Pd13Ga5 (C2/m), (910) surface by r2SCAN => E_vac − EF 4.8 eV
SnZnBa (P6_3/mmc) by r2SCAN => reflectivity at 450 nm 41 %, reflectivity at 550 nm 34 %, reflectivity at 633 nm 47 %, reflectivity at 650 nm 49 %
ThInNS2 (P4/nmm) by r2SCAN => formation energy relative to the convex hull 29 meV/atom, atomisation energy per atom 5.30 eV/atom, calculated density 6.71 g/cm^3, formation enthalpy with spin-orbit coupling -1.487 eV/atom
IrTiSr3O7 (I4mm) by r2SCAN => spin polarization of the current -96 %
Gd/InGaAs2(001) Schottky contact by r2SCAN with HSE06 band edges (remark: this method failed a lab check: a barrier's change between two contacts on one III–V crystal; this method failed a lab check: a barrier's change between two nitrides or other such compounds on Si or Ge; 4f levels left out) => n-type Schottky barrier -0.25 eV, p-type Schottky barrier 0.77 eV
Ba2CsO6At (R-3) by PET-MAD-S 1.6 (machine-learned potential) => cell volume per atom 20 Å³ per atom
PuSc2Cs3Te6 (C2/m) by r2SCAN+rVV10 => cell volume per atom 37 Å³ per atom
amorphous C58Si32B10 at 2.629 g/cm³ by r2SCAN+rVV10 (remark: a learned potential made the glass) => pressure (p) -5.7 GPa
AlGa5Zn6 (C2/m) by r2SCAN => free-carrier plasma frequency 9.54 eV, vF,rms 14.8 ×10⁵ m/s, ρ0 × λ 8.35 ×10⁻¹⁶ Ω m², ωp,min 7.33 eV, ħω_p (max) 10.48 eV, ρ × λ (best axis) 6.98 ×10⁻¹⁶ Ω m²
Na2VO9S2 (P2_12_12_1) by r2SCAN+U => formation energy relative to the convex hull 0.0 meV/atom, calculated density 2.83 g/cm^3
NbAs (P4/nmm) by HISS (remark: without LO-TO splitting) => ω_max(Γ) 246 1/cm; vs expt.: NbAs (body-centred tetragonal, non-centrosymmetric (C4v), I41md): highest zone-centre phonon = 275 cm⁻¹ (single crystal, 300 K, Raman spectroscopy)
Pu2BeCaN4 (Cmcm) by r2SCAN => electric field gradient Vzz at Ca 1.02 ×10²¹ V/m², asymmetry parameter of the electric field gradient at Ca 0.69, magnitude of the Ca quadrupole coupling constant 1.01 MHz, highest zero-field quadrupole resonance frequency of the Ca nuclei 0.205 MHz, electric field gradient Vzz at Be -0.72 ×10²¹ V/m², asymmetry parameter of the electric field gradient at Be 0.39